Computed values

1. Fe2CoAuN (P4/mmm): r2SCAN + SOC cobalt orbital moment m_orb for S ∥ c 0.064 μ_B, nitrogen orbital moment m_orb for S ∥ c 0.004 μ_B, orbital contribution to the Co magnetic moment with spins oriented along the a axis 0.057 μ_B
2. Nb3TeCl7, neutral Cl-site vacancy (site 3 of 3) in a sheet, supercell of 33 atoms: PBEsol (remark: doubtful) EA 4.7 eV
3. Sr3Ca5Mn7TiO24 (Cm): r2SCAN+U shifted to the HSE06 gap calculated onset energy in excess of the band gap E_g 0.46 eV, photon energy at which the direct absorption coefficient reaches 10 μm⁻¹ 2.66 eV, absorption coefficient at 589 nm from direct transitions 0.00 per μm, ideal solar conversion efficiency of a 0.5 micron thick PV cell without phonon-assisted absorption 10.9 %
4. Al2Ag2Se3S (Cm), at 2 GPa: PBEsol (remark: without LO-TO splitting) highest Γ-point phonon frequency 390 cm^-1
5. ZrCrSe4 (P2/m): rev-vdW-DF2 density of states within about 0.2 eV of the Fermi energy 0.419 states/eV per atom, spin polarization P close to the Fermi level 60.95 %, largest single-site spin moment (m_max) 2.518 μ_B
6. La4MgIn12 (Im-3m): r²SCAN ε_2^inter(0.5 eV) 75, ε_2^inter(0.75 eV) 70, ε_2^inter(1 eV) 55, ε_2^inter(1.25 eV) 49, ε_2^inter(1.5 eV) 35, ε_2^inter(2 eV) 19
7. Co6HfTaTiSi6 (Fmm2), at 10 GPa: PBEsol volume 12 Å3/atom
8. Rb2YScTe4 (P2/m), Zr atom occupying a Sc lattice site, at the chemical potential limit most favorable to the defect: r2SCAN+rVV10 with HSE06 band edges E_form at the VBM (q = +1) -0.85 eV, E_form at the VBM (q = 0) 0.30 eV, E_form at the VBM (q = -1) 1.98 eV
9. C13H16N4O2 (P2_12_12): r2SCAN+rVV10 E_hull 162 meV atom⁻¹, cohesion energy 4.83 eV per atom, theoretical density 1.43 g/cm³
10. AgAl6 (R-3m): r2SCAN+D3(BJ) density of states within about 0.4 eV of the Fermi energy 0.310 states/eV per atom
11. PtGa2 on diamond(111): r²SCAN interface energy 3.33 J/m2
12. magnesium cobalt diphosphate (C2): r2SCAN+U shifted to the HSE06 gap refractive index in the long-wavelength limit 1.67, optical permittivity ε_opt 2.79, n(589 nm) 1.68, birefringence Δn at long wavelengths 0.011, birefringence value (Δn) at λ = 589 nm 0.012, reciprocal dispersive power 69
13. YScGa3 (Cmcm): r²SCAN Ga 4p orbital occupancy per atom 2.5, Ga 4p-band center vs. E_F (occupied states) -2.60 eV
14. SiPO3N (P1): r2SCAN, static, by perturbation theory maximum static SHG coefficient for parallel polarizations 1.85 pm/V, static Kurtz–Perry effective NLO coefficient d_KP 0.99 pm/V
15. La2PtCuAl4 (Amm2): r²SCAN density of states within about 0.2 eV of the Fermi energy 0.355 states/eV per atom, G_H 44.51 GPa, polycrystalline Young's modulus (Hill) 113.2 GPa, Poisson's ratio (Hill) 0.272, polycrystalline longitudinal sound velocity 4.720 km s⁻¹, polycrystalline transverse sound velocity 2.642 km s⁻¹
16. AgIn2 (Fm-3m): LDA lowest ω_opt(Γ) (< 0 if imaginary) 111.7 cm^-1
17. BaSnSi3O9 (P-6c2), neutral Ba vacancy, Ba-rich: r²SCAN defect formation energy 11.9 eV
18. stannite Cu2CdSnS4 (I-42m), +1% uniaxial strain along [100]: r2SCANh calculated VBM–CBM gap 1.0 eV [observed: unstrained Cu2CdSnS4 (stannite, I-42m): band gap 1.24 eV (300 K, direct, average or recommended value)]
19. Ca2GaSbO6 (P2_1/c), calculated at 600 K: r²SCAN 100 × F_cubic/F_harmonic at classical thermal displacements 21, % of heat-carrying phonon scattering from 4ph processes 14, coherence contribution to lattice thermal conductivity in percent 24
20. ZrSnO4 (P2/c): r²SCAN theoretical density 6.23 g/cm³, decomposition energy (negative if stable) 31 meV atom⁻¹, cohesion energy 6.16 eV per atom
21. BaPtSeO6 (P312): r2SCAN + SOC valence-band spin splitting Δ_v 250 meV, CB spin splitting 220 meV
22. Ga2Al2P3Sb (Cm): MACE-MPA-0+D3(BJ) (machine-learned potential) θ_D from elastic constants 370.6 K
23. La4N3 (R-3m): r2SCAN+rVV10 volume 22 Å3/atom
24. Cu2O(SeO4) (C2/c), transition: Néel: HSE06 fit to orders Néel temperature in the mean-field approximation from a fit to HSE06 energies of magnetic configurations 55 K, Curie-Weiss temperature from HSE06 energy mapping -5 K, HSE06 spin-wave bandwidth from exchange constants fitted to magnetic orderings 41 meV, magnon speed from a fit to HSE06 energies of magnetic configurations 5.7 km s⁻¹
25. YAl3Cl12 (P3112): r2SCAN+rVV10 shifted to the HSE06 gap n(E ⊥ c) at 589 nm 1.65, refractive index along the c axis at 589 nm 1.64
26. Na3OF (Pnma): r²SCAN theoretical density 2.38 g/cm³, decomposition energy (negative if stable) 84 meV atom⁻¹, cohesion energy 3.30 eV per atom
27. YbNiAl (P-62m): r²SCAN plasma energy ħω_p 3.1 eV, root-mean-square Fermi velocity 0.23 ×10⁶ m/s, N(E_F) for both spins 1.23 per eV per atom, electron–phonon mass-enhancement parameter λ 0.34, λ_tr 0.32, phonon energy at which the cumulative transport electron-phonon coupling reaches half its total 16 meV
28. Ag4HgGe2S7 (Cc), Hg-site vacancy, at the chemical potential limit most favorable to the defect: r2SCAN with HSE06 band edges E_form at the VBM (q = +2) 0.75 eV, E_form at the VBM (q = 0) 1.53 eV, E_form at the VBM (q = -2) 2.44 eV
29. Ag3GeS4 (I-42m): r²SCAN reflectance dip wavelength 720 nm, R at the reflectance dip 7 %
30. RbAm2F8 (C2/m): HSE06 calculated VBM–CBM gap 0.0 eV
31. orthorhombic-II hafnium dioxide: HSE06 optical permittivity ε_opt 4.95, index of refraction 2.22, birefringence 0.023, reflectivity below the band gap 0.144, electronic dipole polarizability 4.03 Å³ per formula unit [observed: HfO2 (phase not stated): electronic permittivity 4 (refractive index squared), refractive index 1.95 (infrared)]
32. AgGa (Pnma): r²SCAN volume 17 Å3/atom [observed: AgGa (Pm-3m): volume 15.94 Å³/atom (diffraction)]